DFT results

r²SCAN+rVV10 gives K2PtAs2 (Cmcm) a mass density of 5.15 g/cm³, a formation energy ΔE_cp relative to the most competing phases of 8 meV atom⁻¹ and a cohesive energy of 3.41 eV per atom.

PET-OMAD-S (machine-learned potential) gives rhombohedral Sb (R-3m) (+1% biaxial strain in the (10-10) plane) a volume per atom of 30.2 Å³/atom. Experiment gives unstrained Sb (R-3m) a volume of 30.14 Å³/atom (diffraction).

PET-OMAD-S (machine-learned potential) gives FeSi-type OsSi a volume per atom of 13.3 Å³/atom. Experiment gives it a volume of 13.22 Å³/atom (diffraction).

the RPA on formation and cohesion (on PBEsol's orbitals) gives CuBaAs (P6_3/mmc, No. 194) (remark: from grey As) a formation energy in the random phase approximation of -0.90 eV per atom.

PBEsol predicts that GeSi2 (P3m1) has an isotropic shear modulus μ (Hill approximation) of 59.12 GPa, a VRH-averaged elastic modulus E of 144.2 GPa, a C11 of 172.7 GPa, a C12 of 47.46 GPa and a C13 of 37.34 GPa.

r²SCAN+rVV10 gives VNiCs2I6 (Fm-3m, No. 225) a highest magnetic moment on any atom of 2.79 μ_B, a net magnetization of 0.16 T and a ferromagnetic stabilization energy relative to the lowest competing magnetic order of 5 meV per magnetic atom.

Stillinger-Weber (force field) predicts that CdTe has a volume per atom of 34.4 Å³/atom. Measurements on it find a volume of 34.01 Å³/atom (diffraction).

PET-OMAD-S (machine-learned potential) gives IrO2 (P42/mnm) a compression modulus of 287 GPa.

PBE predicts that antifluorite K2Se (Fm-3m, No. 225) has a volume per atom of 38.7 Å³/atom. In the lab, it shows a volume of 37.69 Å³/atom (diffraction).

r²SCAN gives Mn6Fe3Ga (I41md) a mass density of 7.05 g/cm³, a cohesive energy of 3.62 eV per atom and an electronic DOS g(E_F) of 0.593 per eV per atom.

a learned potential, Reuss's bound at 300 K, on a structure that the potential relaxed and DFT didn't gives CrLi2O2F (P-3m1, No. 164) a K_R (300 K, MLIP) of 105.3 GPa.

r²SCAN+rVV10 gives VPbO3Cl (C2/m, No. 12) a mass density of 5.85 g/cm³, a formation energy ΔE_cp relative to the most competing phases of 51 meV atom⁻¹ and a cohesive energy of 5.07 eV per atom.

r²SCAN+rVV10 gives Mg9Se8I2 (P-3m1, No. 164) a computed E_g of 2.87 eV.

r²SCAN predicts that ScSr2O3Cl (I4mm, No. 107) has a mass density of 3.99 g/cm³, a formation energy ΔE_cp relative to the most competing phases of 88 meV atom⁻¹ and a cohesive energy of 5.73 eV per atom.

r²SCAN gives dolomite-type CaSnB2O6 an electron band mass of 0.71 m₀.

r²SCAN+rVV10 predicts that TaMg3ON3 (Cm, No. 8) has a volume per atom of 10.1 Å³/atom.

revPBE gives AgCs2SbBr6 double perovskite a computed direct gap E_g,dir of 1.941 eV.

r²SCAN+rVV10 predicts that BeCuTl2Cl6 (P-1, No. 2) has a total magnetic moment per atom of 0.00 μB per atom.

a learned potential, on a structure that the potential relaxed and DFT didn't predicts that BeP2O6 (I4_1/a, No. 88) has a mean atomic volume of the structure optimised with a machine-learned potential and not with DFT of 14.18 Å³/atom, an energy of formation ΔE_f from a machine-learned interatomic potential at the geometry optimized with that potential rather than DFT of -2.612 eV per atom and a machine-learned force field energy above the hull of competing phases (MLFF-optimised geometry, not optimised by DFT) of 35 meV atom⁻¹. When BeP2O6 (P21/c) is measured, the volume is 11.51 Å³/atom (diffraction).

r²SCAN+D4 gives As8O13 (Pmn2_1, No. 31) a total magnetic moment per atom of 0.00 μB per atom.

PBE gives A15 IrV3 an electronic density of states near the Fermi level (within about 0.2 eV) of 0.689 states/eV per atom.

r²SCAN gives PtMg2Si (P6_3/mmc, No. 194) a mean imaginary relative permittivity ε″ due to interband transitions in the 800–2500 nm range of 8.4, a spectrally averaged (700–1350 nm) volume-normalised absorption of a small nanosphere in water of 6.2 μm² per μm³ and a spectrally averaged (400–700 nm) volume-normalised absorption of a small nanosphere in water of 13.8 μm² per μm³.

r²SCAN+rVV10 gives TaCu2RbSe4 (Ama2, No. 40) a mass density of 5.66 g/cm³, a formation energy ΔE_cp relative to the most competing phases of -14 meV atom⁻¹ and a cohesive energy of 4.39 eV per atom.

r²SCAN+rVV10 gives AgTlO2 (R-3m, No. 166) a mass density of 8.91 g/cm³, a formation energy ΔE_cp relative to the most competing phases of 4 meV atom⁻¹, a cohesive energy of 3.39 eV per atom and an electronic DOS g(E_F) of 0.13 per eV per atom.

LDA predicts that Al2NP (R3m, No. 160) (ε_biax = -0.8% in the (0001) plane) has a computed E_g of 0.00 eV.

r²SCAN predicts that Pb3Cs4P4S15 (P1, No. 1) has a mass density of 3.67 g/cm³ and a cohesive energy of 3.46 eV per atom.

PBE predicts that ordered Hf0.5Ti0.5O2 (Cm, No. 8) has an a-axis lattice constant of 12.88 Å, a b-axis length of 3.895 Å, a lattice parameter c of 6.817 Å, a mass density of 5.905 g/cm³, an average nearest-neighbor distance of 1.916 Å and a lattice angle β of the conventional cell of 107.3 degrees. Measurements on Hf0.5Ti0.5O2 (Pbcn) find a density of 7.21 g/cm³.

r²SCAN predicts that Cr2B (Fddd) has a Q_LSP (−ε′/ε″) at 633 nm of 0.00, a power reflection coefficient at 633 nm of 57 %, a reflectance difference between polarizations at 633 nm of 5 points and a principal plasma energy ratio ħω_p,mid/ħω_p,max of 0.91.

r²SCAN+U predicts that MnAgF3 (P6_3/mmc, No. 194) has a mass density of 4.78 g/cm³.

PBE gives L12 Ru3Nb an enthalpy of formation of -0.13 eV per atom.

PBEsol gives rock-salt NaCl (Fm-3m) (at 6 GPa) a volume per atom of 18.7 Å³/atom. Experimentally, NaCl (Fm-3m) at ambient pressure has a volume of 22.42 Å³/atom (295 K, diffraction).

LDA gives Rb4IF3 (Pm-3m, No. 221) an electron band mass of 0.45 m₀.